| Compound | Symmetry | Case | Theory | Result | measured |
|---|---|---|---|---|---|
| fcc metallic lithium (Li) | - | - | DFT-PBEsol | average linear thermal expansion coefficient at 300 K 37.34 ppm/°C; mean Gruneisen parameter ⟨γ⟩ (300 K) 0.827; molar heat capacity at constant pressure and 300 K 23.49 J/(mol K); S_298.15 26.23 J/(mol K) | Li (Im-3m): linear thermal expansion coefficient = 46 10⁻⁶/K (298 K), heat capacity = 24.8 J/(mol K) (298.15 K, evaluated compilation); Li (Na type (bcc), Im-3m): standard entropy = 29.1 J/(mol K) (298 K); Li (bcc, Im-3m): Grüneisen parameter = 0.9 |
| YP (yttrium monophosphide) | No. 225 | - | DFT-PBEsol | average linear thermal expansion coefficient at 300 K 8.957 ppm/°C; mean Gruneisen parameter ⟨γ⟩ (300 K) 1.426; molar heat capacity at constant pressure and 300 K 46.24 J/(mol K); S_298.15 55.66 J/(mol K) | - |
| alpha-BaCu2Se2 | - | temperature: 300 | self-consistent phonons (a learned potential corrected by r²SCAN, on DFT's structure as the potential relaxed it when warm) | SCPH vibrational entropy S_vib at 300 K (r2SCAN-corrected potential) 210.5 J/(mol K); temperature above which the structure is dynamically stable by SCPH with a machine-learning potential corrected to r2SCAN 0.0 K; degree of anharmonicity σ at 300 K from SCPH with a machine-learned potential corrected to r2SCAN, neglecting zero-point vibrations 0.37 | - |
| Ga2PAs | P3m1 | - | DFT-PBEsol | minimum optical phonon frequency ω_min at the Γ point (imaginary modes negative) 63.79 cm^-1; average linear thermal expansion coefficient at 300 K 5.355 ppm/°C; basal-plane linear expansion coefficient α_⊥ at 300 K 5.246 ppm/°C; α_c at 300 K 5.573 ppm/°C; mean Gruneisen parameter ⟨γ⟩ (300 K) 0.696; molar heat capacity at constant pressure and 300 K 90.64 J/(mol K) | GaP0.5As0.5 (alloy, F-43m): linear thermal expansion coefficient = 5.91 10⁻⁶/K (lattice constant measurements) |